Computed values

## MoF3 (space group R-3c)
r2SCAN+U with the gap of HSE06, with independent particles results
extinction coefficient k of the film at 365 nm: 0.00
n_film(365 nm): 1.72

## calcium metaniobate (100) covered by Ag3Sn(100)
r2SCAN+rVV10 with HSE06 band edges results
remark: this method failed a lab check: a barrier's change between two metals on one substrate
n-type Schottky barrier: 2.01 eV
p-type Schottky barrier: 3.27 eV

## Ge3Si (space group Imm2)
r2SCAN meta-GGA results
average volume per atom: 22.0 A^3/atom

## K2O4U (space group I4/mmm), Ba dopant on a K site (Ba_K)
r2SCAN with HSE06 band edges results
remark: further charges may be stable
zero-phonon line energy E_ZPL for capture of a hole by the defect with charge 0: 2.84 eV
reorganization energy for hole capture by the q = 0 defect: 0.36 eV
free-to-bound emission peak (radiative hole capture, initial q = 0): 2.48 eV
FWHM at 300 K of the luminescence from hole capture by a centre of charge 0: 0.32 eV

## Ba2SrZn (space group P4/mmm)
r2SCAN meta-GGA results
incompressibility: 14 GPa

## CsAgRhF6 (space group P312)
r2SCAN meta-GGA results
E above hull: 33 meV atom⁻¹
E_coh per atom: 3.56 eV atom⁻¹
crystal density: 4.07 g/cm^3

## Pb0.255Mg0.745S (space group Fm-3m), statistically disordered mixed crystal
r2SCAN+rVV10 results
heat of mixing: 83.5 meV atom⁻¹
interaction parameter Ω: 0.881 eV per shared site
crystal density: 4.30 g/cm^3
V/V_Vegard − 1: 2.0 %

## Ga2Ru (space group Fddd)
r2SCAN+D3(BJ)-ATM results
average volume per atom: 13.9 A^3/atom

## Dy2O5V (space group P21/c)
HSE06 hybrid DFT results
remark: 4f levels left out
calculated direct band gap: 3.03 eV

## Ge4Ti5 (space group Pnma)
r2SCAN meta-GGA results
magnetic moment: 0.00 μB per atom

## antiperovskite Co3CuN(111) surface
r2SCAN meta-GGA results
vacuum work function: 5.29 eV

## RuB2-type B2Os
optPBE-vdW results
average volume per atom: 9.4 A^3/atom
measured: volume = 9.18 Å³/atom (diffraction)